Calculated properties

r2SCAN+U+rVV10 gives NiPt₂F₁₁ (Ibam) a volume of 13.0 Å³ per atom.

PET-OMat-S (machine-learned potential) gives TaWMo₂Co₁₂ (P6̄m2) a volume of 11.6 Å³ per atom.

PBEsol gives InGe₂Te₃ (Immm) (+3% equibiaxial strain in (001)) a volume of 27.8 Å³ per atom.

r2SCAN+rVV10 gives LaInBr (R3̄m) a volume of 32.1 Å³ per atom.

r2SCAN+rVV10 predicts that Rb₂ScNpTe₄ (P2/m) has a volume of 36.3 Å³ per atom.

r2SCAN+rVV10 gives K₂BaBr₆ (P1̄) a volume of 33.8 Å³ per atom.

PBEsol predicts that Pb3Nb2SnO9 (P-3m1) has a volume of 13.4 Å³ per atom.

r²SCAN gives Ag3Sn (P63/mmc) a volume of 18.8 Å³ per atom. When Ag3Sn (Pmmn) is measured, the volume is 18.49 Å³/atom (diffraction).

r2SCAN+rVV10 gives Ni₃AlTe₂ (P6₃/mmc) a volume of 18.0 Å³ per atom.

r²SCAN gives Pb2Sc4HfO12 (P1) a volume of 12.2 Å³ per atom.

r²SCAN gives MgZn₄Be₃Te₈ (P1) a volume of 26.8 Å³ per atom.

r2SCAN+U gives Mn₂OF₃ (Cmcm) a volume of 11.9 Å³ per atom.

r²SCAN gives Ba₂(SO₄)₂·H₂O (P2₁/m) a volume of 13.7 Å³ per atom.

r²SCAN predicts that NbO(AsO₄) (P4/n) has a volume of 12.6 Å³ per atom.

PBEsol gives ordered In₀.₆Al₀.₄P₀.₄As₀.₆ (R3m) a volume of 24.9 Å³ per atom.

HSE06 predicts that arsenopyrite-type IrN₂ has a volume of 9.0 Å³ per atom.

PBE+D3 predicts that rock-salt CsH has a volume of 31.5 Å³ per atom. Experimentally, it has a volume of 32.40 Å³/atom (diffraction).

r²SCAN predicts that pyrite-type NiS₂ has a volume of 14.6 Å³ per atom. Experimentally, it has a volume of 15.24 Å³/atom (135 K, diffraction).

r2SCAN+rVV10 predicts that NaZn₅S₅I (Pca2₁) has a volume of 21.8 Å³ per atom.

r²SCAN predicts that Nb₆Ga₃N₂ (P6₃/mcm) has a volume of 15.0 Å³ per atom.

PBEsol predicts that WAlO₄ (Cmmm) (-1.5% [001] uniaxial strain) has a volume of 9.8 Å³ per atom. In experiments on unstrained WAlO4 (C2/m), the volume is 9.78 Å³/atom (diffraction).

r²SCAN gives PbCeCuS4 (P21/m) a volume of 21.6 Å³ per atom.

HSE06 gives YTiSbO₆ (P312) a volume of 12.4 Å³ per atom.

r²SCAN predicts that TaRuRhIn (F4̄3m) has a volume of 16.1 Å³ per atom.